First-principles data

CuGaS2 [Pmn21], at a temperature of 300 K / r2SCAN meta-GGA / lattice thermal conductivity 5.4 W/(m K) / isotopically pure lattice thermal conductivity 5.5 W/(m K) / lattice thermal conductivity in 100 nm grains 2.7 W/(m K) / lattice thermal diffusivity 2.7 mm²/s / isochoric heat capacity 1.99 MJ/(m³ K) / heat capacity weighted anharmonic linewidth percent of frequency 3.6; vs experimental value: CuGaS2 (I-42d): thermal conductivity 9.3 W/(m K) (295 K)
SnCl2·2H2O [P21/c] / r2SCAN+rVV10 / formation energy -1.14 eV per atom; vs experimental value: formation enthalpy -921 kJ/mol for SnCl2(H2O)2 (298 K)
Rb2Y2NpS6 [C2/m] / r2SCAN+rVV10 / field gradient Vzz (Rb) -5.45 ×10²¹ V/m² / field gradient's asymmetry (Rb) 0.07 / quadrupole coupling size (Rb) 17.6 MHz / highest NQR line (Rb) 8.81 MHz / field gradient Vzz (Y) 2.53 ×10²¹ V/m² / field gradient's asymmetry (Y) 0.14
Cs2HgSe2 [Pbam], electron carriers / r2SCAN with spin–orbit coupling / Seebeck coefficient at 900 K (doping 1e+18 per cm³) -616 μV/K / Seebeck coefficient at 900 K (doping 1e+19 per cm³) -420 μV/K / Seebeck coefficient at 900 K (doping 1e+20 per cm³) -238 μV/K / Seebeck coefficient at 900 K (doping 1e+21 per cm³) -110 μV/K
Pbca HfO2(001) on Fm-3m CaTe(100) / r2SCAN+rVV10 with HSE06 band edges / valence offset (film less substrate) -3.74 eV / conduction offset (film less substrate) 0.243 eV
Fe3Zn [Cmmm] / r2SCAN meta-GGA / density 7.93 g/cm³ / energy above competing phases 10 meV/atom / cohesive energy 3.87 eV/atom / states at Fermi level 0.36 per eV per atom
TiTaPtAl5 [Pmm2] / AM05 / volume 15.4 Å³ per atom
Y4SnSb3 [Pm-3m] / r2SCAN+rVV10 / colour CIELAB (L*) 64 / colour CIELAB (a*) 2 / colour CIELAB (b*) -3 / colour CIELAB (C*) 4
TlFe(SeO4)2 [R-3] / r2SCAN+U shifted to the HSE06 gap / onset of direct absorption at 1 per μm 3.29 eV / theoretical onset above band gap 0.02 eV / onset of direct absorption at 10 per μm 4.05 eV / direct absorption at 589 nm 0.00 per μm / efficiency of an ideal solar cell 0.5 μm thick by direct absorption 2.0 %
Sr2RhIrO8 [P-1] / r2SCAN shifted to the HSE06 gap / refractive index at 589 nm (at 20° from a) 2.24 / refractive index at 589 nm (at 37° from b) 3.33 / refractive index at 589 nm (at 32° from c) 3.66
Ba4Au3Bi [I4/mmm] / r2SCAN meta-GGA / quadrupole coupling size (Bi) 28.4 MHz / highest NQR line (Bi) 4.74 MHz
parsonsite (Pb2UO2(PO4)2) / r2SCAN meta-GGA / vibrational free energy (50 K) 76 meV/atom / vibrational free energy (100 K) 73 meV/atom / vibrational free energy (200 K) 60 meV/atom / vibrational free energy (298 K) 40 meV/atom / vibrational free energy (600 K) -56 meV/atom / vibrational free energy (1000 K) -236 meV/atom
NaAu3TiSe4 [P-43m] / r2SCAN+rVV10 / electron effective mass 0.20 electron masses
zinc-blende ZnS [F-43m], indium substitutional on zinc, Δμ at the growth limit of lowest defect ΔH_f / r2SCAN with HSE06 band edges (remark: further charges may be stable) / formation energy with Fermi level in mid gap 0.18 eV
SrCu2AlS4 [I-42m] / r2SCAN meta-GGA / states at the Fermi level 0.34 per eV per atom
LaDy3S6 [P21/m], at a temperature of 600 K / r2SCAN meta-GGA / lattice thermal conductivity (a) 1.3 W/(m K) / lattice thermal conductivity (b) 2.1 W/(m K) / lattice thermal conductivity (c) 1.7 W/(m K)
BaNiRhGe2 [I-4m2] / optB86b-vdW / volume 20.5 Å³ per atom
Rb2LiRhBr6 [P-3m1] / MS1 / electron effective mass 1.20 electron masses
ZnNiP2O7 [P-1] / r2SCAN+U / mean Bader charge (Zn) 1.45 e / mean Bader charge (Ni) 1.44 e / mean Bader charge (P) 3.88 e / mean Bader charge (O) -1.52 e
ZnGa2STeSe2 [P1] / mBJ / electron effective mass 0.24 electron masses
zircon-type YVO4, [001], [100] shear strain component = +4.5% / HSE06 hybrid DFT / lowest optical phonon at the zone centre (negative if imaginary) 104.4 cm⁻¹
rock-salt ErP / r2SCAN meta-GGA / interband ε2 (3 eV) 8.8 / interband ε2 (5 eV) 8.9
KErSnI6 [P312] / r2SCAN+rVV10 / distance to the next valence band 0.58 eV
CuSiF6 [P-1], neutral fluorine self-interstitial, 32-atom supercell / r2SCAN meta-GGA / largest spin moment on one atom 1.070 μB
Ni4Cu2InGa [I4/mmm] / DFT (PBEsol) / formation energy -0.17 eV per atom
TiPdSn [P63/mmc] / r2SCAN meta-GGA / resistivity times mean free path along worst axis 24.2 ×10⁻¹⁶ Ω m²
(11-1) ordered GeTe0.8Se0.2 surface [C2/m], terminated by a half-occupied layer of Ge, with Te, Ge and Se beneath, from the bulk band edges / r2SCAN+rVV10 / surface ionization energy 4.29 eV
Ag12AlSn3 [P4/mmm] / r2SCAN meta-GGA / formation energy 0.03 eV per atom
Ba5Eu8Zn4O21 [I4/m] / r2SCAN shifted to the HSE06 gap / refractive index at long wavelengths 2.05 / electronic permittivity 4.22 / refractive index at 589 nm 2.15 / birefringence at long wavelengths 0.027 / birefringence at 589 nm 0.045 / Abbe number 12
CaPdIO6 [P-31c] / r2SCAN meta-GGA / energy above hull 29 meV/atom / cohesive energy 3.82 eV/atom / density 5.17 g/cm³ / formation energy with spin-orbit coupling -1.092 eV/atom
celestine (SrSO4) [Pnma] / r2SCAN+D4 / formation energy -2.47 eV per atom; vs experimental value: formation enthalpy -1453.1 kJ/mol (298 K)
La2MgAu4Sn [P-3m1] / r2SCAN meta-GGA / states at the Fermi level per eV per atom of its element (La 5d) 1.39 / states at the Fermi level per eV per atom of its element (La 4f) 0.14 / states at the Fermi level per eV per atom of its element (Au 5d) 0.096 / states at the Fermi level per eV per atom of its element (Sn 5s) 0.053 / states at the Fermi level per eV per atom of its element (Sn 5p) 0.92